DFT (r2SCAN) predicts that PdSmKO₃ (C2/m) (for T = 300 K) has a median mean free path Λ of thermal energy carriers of 35 nm, a median velocity of the phonons responsible for heat conduction of 2.9 km s⁻¹ and a median phonon scattering time for heat-carrying modes of 11 ps.

DFT (r2SCAN) predicts that ZnSn2F6 (P21/c) has an electron density-of-states effective mass of 2.4 m0, an effective density of states for electrons at room temperature of 9.4e+19 cm^-3, a spacing of the two lowest CBs of 0.00 eV, an effective mass of a hole (m*h) of 2.4 m0, a valence-band density-of-states effective mass of 4.8 m0 and a NV (300 K) of 2.6e+20 cm^-3.

r2SCAN+rVV10 gives BeCdTe₂ (Cm) (for T = 300 K) a lattice thermal conductivity of 5.8 W/mK, a lattice thermal conductivity κ_pure of isotopically pure material of 6.0 W/mK, a κ_lat (grain size 100 nm) of 2.9 W/mK, a thermal diffusivity due to phonons of 4.3 mm²/s, a CV per unit volume of 1.36 MJ/(m³ K) and an anharmonic phonon line width in % of frequency (heat-capacity-weighted average) of 0.97.

DFT (r2SCAN) gives BN (F-43m) (+2.25% shear strain between [110] and [001]) an E(ε) − E(0) of 4.341 meV atom⁻¹ and a shear stress τ of 10.51 GPa.

r2SCAN+rVV10 with HSE06 band edges gives a silver monovacancy (VAg) in AgBaAs (P6₃/mmc) (under the most favorable growth conditions for the defect) a ΔHf (EF = E_VBM + Eg/2) of -0.22 eV.

DFT (r2SCAN) predicts that Rh₃Mg₂Sb (P3̄m1) has an elastic modulus c11 of 268 GPa, an elastic modulus c12 of 104 GPa, an elastic modulus c13 of 93.1 GPa, an elastic modulus c33 of 280 GPa, an elastic modulus c44 of 64.9 GPa and an elastic modulus c14 of -16.2 GPa.

r2SCAN+rVV10 predicts that C₁₂H₂₈Cl₂CuN₄O₂ (P1̄) has an electric field gradient Vzz at Cu of -10.0 ×10²¹ V/m², a Cu-site field-gradient asymmetry parameter of 0.34, a magnitude of the Cu quadrupole coupling constant of 53.4 MHz, a highest Cu NQR frequency of 27.2 MHz, an electric field gradient Vzz at O of -18.5 ×10²¹ V/m² and an O-site field-gradient asymmetry parameter of 0.84.

hybrid DFT (HSE06) gives infinite-layer SrCuO2 (P4/mmm) a computed VBM–CBM gap of 2.1 eV. When SrCuO2 (Cmcm) is measured, the band gap is 1.42 eV (single crystal, 300 K, polarized absorption).

r2SCAN+SOC gives conduction electrons in C₈H₇CuO₂S (Pc) (remark: The undoped crystal's own electrons and holes change the coefficient by 10 μV/K or more up to 10¹⁸ per cm³ at 900 K, and the second set's often at heavier doping and lower temperature too. Those values hang on the gap, and on giving electrons and holes the same relaxation time. r2SCAN usually makes a gap too narrow. HSE06 gives these bands a gap of 2.22 eV) a S (600 K, doping 1e+18 cm⁻³) of -592 uV/K, a S (600 K, doping 1e+19 cm⁻³) of -395 uV/K, a S (600 K, doping 1e+20 cm⁻³) of -205 uV/K and a S (600 K, doping 1e+21 cm⁻³) of -75 uV/K.

r2SCAN+SOC predicts that VCr₃GaSe₈ (R3m) has a MAE per unit volume of 0.22 MJ/m³, a magnetic anisotropy energy (MAE) of 0.097 meV per magnetic atom, an anisotropy field Ba of 1.3 T, a hardness parameter κ of 1.27, an upper bound on (BH)_max of 34 kJ/m³ and a spin-only magnetisation of 0.42 T.

DFT (r2SCAN) predicts that PtPd₆Mg₂ (P4₂/mnm) has a slope of ln(magnetic moment) vs. ln(volume) of 1.05 and a bulk modulus −V(∂P/∂V) of 155 GPa.

BEEF-vdW gives a (001) slab of Co₈Mo (I4/mmm) (3.5 Å slab) (remark: doubtful: it includes the strain energy of another functional's geometry) an E_surf of 2.6 J/m².

r2SCAN+SOC predicts that hole carriers in KHSeO₃ (P1̄) has a S (600 K, doping 1e+18 cm⁻³) of 771 uV/K, a S (600 K, doping 1e+19 cm⁻³) of 572 uV/K, a S (600 K, doping 1e+20 cm⁻³) of 374 uV/K and a S (600 K, doping 1e+21 cm⁻³) of 174 uV/K.

r2SCAN+rVV10 gives C₁₁H₁₀N₄O₃ (P1̄) an elastic modulus c24 of 11.7 GPa, an elastic modulus c25 of 4.6 GPa, an elastic modulus c26 of 7.8 GPa, an elastic modulus c34 of 10.5 GPa, an elastic modulus c35 of -1.9 GPa and an elastic modulus c36 of 0.2 GPa.

DFT (r2SCAN) gives stannite ZnCu₂SiS₄ (I4̄2m) a dω/dP of the highest-frequency phonon of 6.6 cm-1/GPa, a Grüneisen parameter of the highest-frequency mode of 1.16, a minimum of −∂ln ωi/∂ln V over modes with ωi ≥ 50 cm-1 of -0.4 and a bulk modulus of elasticity of 88 GPa.

hybrid DFT (HSE06) gives Ni3Zn3Ga2 (Pmmm) a mean density of states in a window of roughly ±0.2 eV centred on EF of 0.291 states/eV per atom, a polycrystalline shear modulus in the Voigt-Reuss-Hill approximation of 47.74 GPa, a Hill Young's modulus EH of 128.0 GPa, an isotropic Poisson ratio (VRH) of 0.341, a polycrystalline P-wave velocity of 4.845 km s⁻¹ and a speed of sound (shear waves, polycrystal) of 2.382 km s⁻¹.

DFT (r2SCAN) predicts that Ba2CeTa2N6 (I4/mmm) has a shortest Ta–N distance of 1.87 angstrom, a shortest Ce–N distance of 2.51 angstrom and a shortest Ba–N distance of 2.86 angstrom.

DFT (r2SCAN) gives Li₆Br₅Cl (C2/m) a ΔEf of -1.8 eV/atom.

DFT (r2SCAN) gives ULa₂S₅ (Pnma) a hole effective mass along [010] of 1.4 m0, a hole effective mass along [001] of 5.0 m0 and a mh* (∥ a) of 9.8 m0.

hybrid DFT (HSE06) predicts that C₄H₂CuN₂O₂ (C2/c) has a size of the largest magnetic moment inside any copper atomic sphere of 0.73 Bohr magnetons.

HSE06+SOC gives Al₅P₃Se₃ (Pmm2) a Seebeck coefficient S (undoped, DOS scattering, 900 K) of -768 uV/K.

DFT (r2SCAN) predicts that Al₂AuPt₉ (P4/mmm) has an electric field gradient Vzz at Al of -0.22 ×10²¹ V/m², an Al-site field-gradient asymmetry parameter of 0.00, a magnitude of the Al quadrupole coupling constant of 0.777 MHz and a highest Al NQR frequency of 0.233 MHz.

DFT (r2SCAN) gives Al₄Nb₃Ti (Pmn2₁) a computed VBM–CBM gap of 0.0 eV.

DFT (r2SCAN) gives TaBa₃NaO₆ (R3̄c) a ⟨V_Bader⟩(Na) of 8.6 Å^3, a ⟨V_Bader⟩(Ba) of 24.2 Å^3, a ⟨V_Bader⟩(Ta) of 9.0 Å^3 and a ⟨V_Bader⟩(O) of 15.4 Å^3.